With r2SCAN+rVV10, we obtain for C14H20N2S2 (P21/c) an energy above hull of 125 meV/atom, a cohesive energy of 4.57 eV/atom and a density of 1.36 g/cm³.

Calculations on non-crystalline Na0.2222Si0.2222O0.5556 with r2SCAN meta-GGA (remark: a learned potential made the glass) yield a static dielectric constant of 5.89 and an electronic dielectric constant of 2.27.

Calculations on K2AgI3 (Pnma) with r2SCAN+SOC yield a valence spin splitting of 0.00 meV, a valence spin splitting coefficient α of 0.00 eV Å, a conduction spin splitting of 0.00 meV and a conduction spin splitting coefficient α of 0.00 eV Å.

Calculations on SrMg2Cu2 (I4/mmm) with MACE-MPA-0 (machine-learned potential) yield an elastic constant C44 of 22.82 GPa, a Poisson's ratio (Hill average) of 0.294, a longitudinal speed of sound in a polycrystal of 4.028 km/s, a transverse speed of sound in a polycrystal of 2.175 km/s and an elastic Debye temperature of 256.0 K.

Calculations on TaRh9Sn2 (P4/mmm) with r2SCAN meta-GGA yield an interband ε2 (0.5 eV) of 76, an interband ε2 (0.75 eV) of 57, an interband ε2 (1 eV) of 49, an interband ε2 (1.25 eV) of 42, an interband ε2 (1.5 eV) of 40 and an interband ε2 (2 eV) of 33.

Calculations on BaEr2CoO5 (Pnma) with r2SCAN+U yield a largest spin moment within a sphere without 4f moments of 2.49 μB and a best other order less best altermagnet of -1.0 meV per magnetic atom.

Calculations on FePdCu2 (P4mm) (-2% uniaxial deformation along [100]) with EAM (force field) yield a lowest optical phonon at the zone centre (negative if imaginary) of 109.1 cm⁻¹.

Calculations on Ag6InGa2 (P-1) with r2SCAN meta-GGA yield a unscreened plasma energy of free electrons of 6.01 eV, a least unscreened plasma energy over polarisations of 5.29 eV, a lowest plasmon of 9.57 eV, a plasmonic quality −ε1/ε2 at 633 nm of 0.90, a sunlight absorbed by an opaque piece of 24 % and a daylight through a 10 nm film of 22 %.

With r2SCAN with HSE06 band edges, we obtain for a missing H atom (v_H) in (H3O)LiSO4 (Pna21) (under growth conditions most conducive to the defect, on the 4a site at (0.01, 0.18, 0.48)) (remark: further charges may be stable) a formation energy with Fermi level at valence band top (charge 0) of 0.84 eV and a formation energy with Fermi level at valence band top (charge -1) of 3.25 eV.

With r2SCAN meta-GGA, we obtain for Pb2HfTiO6 (Cm) a mean electron mass of 0.41 m_e.

Calculations on YB6 (Pm-3m) with r2SCAN meta-GGA yield a bulk modulus of 180 GPa. In the lab, it shows a bulk modulus of 165.9 GPa (cubic CaB6-type, 300 K, synchrotron X-ray diffraction in diamond anvil cell).

With r2SCAN+rVV10 with HSE06 band edges, we obtain for layered LiNbO2(0001)/rhombohedral ZnPdF6(0001) a valence offset (film less substrate) of 3.06 eV and a conduction offset (film less substrate) of 1.52 eV.

Calculations on LaZrNi2Ge2 (P-3m1) with DFT (PBEsol) yield a volume of 18 Å³/atom.

With r2SCAN meta-GGA, we obtain for SrMgSi (F-43m) a density of 2.705 g/cm³, a mean distance to the nearest neighbour of 3.033 Å, a mean distance from Mg to its 4 nearest neighbours of 3.033 Å and a mean distance from Sr to its 4 nearest neighbours of 3.033 Å.

With r2SCAN+rVV10, we obtain for Ba2MgGa2As4 (C2/m) a calculated band gap of 0.2 eV.

With HSE06 hybrid DFT, we obtain for Cd4BeSe5 (I-4) an electronic permittivity of 6.07, a refractive index of 2.46, a birefringence of 0.007, a reflectance below the gap of 0.179 and an electronic polarisability of 38.4 Å³ per formula unit.